Within HSE06 + spin-orbit coupling, SrNbO2N in Ima2 is found to have a S (undoped, τ ∝ 1/DOS, 900 K) of -553 μV K⁻¹.
cubic PaON in F-43m was studied in HSE06 hybrid DFT, where its calculated bandgap energy equals 3.5 eV.
Within r2SCAN with HSE06 band edges, a rubidium vacancy defect (Vac_Rb) in orthorhombic Rb2MoO2F4 in Ama2 (on the 4b lattice site at 0.25, 0.05, 0) (remark: further charges may be stable) is found to have a number of unpaired spins in charge state 0 of 1 and a number of unpaired spins in charge state -1 of 0.00.
Within r2SCAN meta-GGA, a sheet of ZrSeHI (remark: doubtful: it includes the strain energy of another functional's geometry) is found to have an enthalpy of formation of -1.2 eV per atom.
Within r2SCAN+rVV10, trigonal CuScTe2 in P3m1 is found to have a zz component of the Cu electric-field-gradient tensor in its principal axis system of -1.02 ×10²¹ V/m², a η_Q(Cu) of 0.00, a size of the Cu NMR quadrupolar coupling C_Q of 5.45 MHz, a position of the highest-frequency peak in the copper NQR spectrum of 2.73 MHz, a zz component of the Sc electric-field-gradient tensor in its principal axis system of -0.043 ×10²¹ V/m² and a η_Q(Sc) of 0.00.
B3 aluminum arsenide (under biaxial strain of -1% in the (111) plane) was studied in r2SCAN+D4, where its volume per atom equals 22 Å3/atom. Experimentally, unstrained AlAs (F-43m) has a volume of 22.67 Å³/atom (diffraction).
a film of CoSi(110) on Ca2Ta2O7(110) was studied in r2SCAN+rVV10 (remark: this method failed a lab check: work of separation), where its work of separation equals 0.88 J/m².
Within r2SCAN meta-GGA, cubic HfCo4Ag in F-43m is found to have an average partial charge on hafnium by Bader partitioning of 1.63 e, an average partial charge on cobalt by Bader partitioning of -0.31 e and an average partial charge on silver by Bader partitioning of -0.39 e.
orthorhombic Hg4SeS3 in Pmn21 was studied in r2SCAN meta-GGA, where its net magnetization equals 0.0 μ_B/atom.
Within r2SCAN meta-GGA, Fe5Sn in P-3m1 is found to have a ρ_calc of 8.38 g cm⁻³, a formation energy with respect to competing phases of 49 meV per atom, a cohesive energy E_c of 4.38 eV per atom and a total DOS at the Fermi energy of 0.56 per eV per atom.
Within r2SCAN+rVV10 with HSE06 band edges, Tb on Cu's site in Cu2ZrTe3 in C2/m (site 4i at 0.05 0 0.15, in the growth that favours it most) (remark: further charges may be stable) is found to have a formation energy with the Fermi level at midgap of 2.48 eV.
tetragonal LaMg4Ag2 in P42/mnm was studied in r2SCAN meta-GGA, where its average partial charge on lanthanum by Bader partitioning equals 1.39 e, its average partial charge on magnesium by Bader partitioning equals 1.21 e and its average partial charge on silver by Bader partitioning equals -3.11 e.
Within r2SCAN meta-GGA, monoclinic MgZn3Al2 in C2/c is found to have an orbital-resolved DOS at E_F for Zn 3d (eV⁻¹ per Zn atom) of 0.011 and an orbital-resolved DOS at E_F for Al 3p (eV⁻¹ per Al atom) of 0.35.
Sc12Co5Ga in Immm was studied in r2SCAN meta-GGA, where its average partial charge on scandium by Bader partitioning equals 1.18 e, its average partial charge on cobalt by Bader partitioning equals -2.33 e and its average partial charge on gallium by Bader partitioning equals -2.53 e.
Substitutional silver on the cadmium site (Ag_Cd) in tetragonal CdBi2 in I4122 (substituted fraction x = 1/8) was studied in HSE06 hybrid DFT, where its mean density of states in a window of roughly ±0.4 eV centred on E_F equals 0.384 states/eV per atom.
PdN2O2 in R-3m was studied in r2SCAN+rVV10, where its m_e* equals 2.80 m0.
monoclinic Ba2SrY2Cu2PtO10 in C2/m was studied in r2SCAN and HSE06, where its max. polar LO freq. equals 681 cm-1.
Within HSE06 + spin-orbit coupling, holes in zircon-type YAsO4 in I41/amd is found to have a (PF/τ)_max (300 K) of 25 ×10¹⁰ W/(m K² s), a (PF/τ)_max (600 K) of 51 ×10¹⁰ W/(m K² s) and a (PF/τ)_max (900 K) of 60 ×10¹⁰ W/(m K² s).
hexagonal LiMnP in P-62m was studied in r2SCAN meta-GGA, where its net magnetization equals 0.0 μ_B/atom.
trigonal HfSSe in P-3m1 was studied in rVV10, where its lowest zone-center optical phonon frequency (negative if imaginary) equals 21.81 cm-1.
tetragonal BiSeO in I4/mmm was studied in HSE06 hybrid DFT, where its enthalpy of formation equals -0.7 eV per atom.
trigonal RbPbBiBr6 in P-31c was studied in HSE06 hybrid DFT, where its calculated bandgap energy equals 3.9 eV.
Within r2SCAN meta-GGA, orthorhombic K5Tl3O in Cmcm is found to have an average partial charge on potassium by Bader partitioning of 0.73 e, an average partial charge on thallium by Bader partitioning of -0.70 e and an average partial charge on oxygen by Bader partitioning of -1.53 e.
Within r2SCAN+U shifted to the HSE06 gap, rhombohedral MgMnSc2O6 in R-3 is found to have a n_∞ of 2.13, an electronic dielectric constant of 4.52, a 589 nm refractive index of 2.19, an optical anisotropy Δn in the long-wavelength limit of 0.001, a birefringence (λ = 589 nm) of 0.009 and a V-number of 23.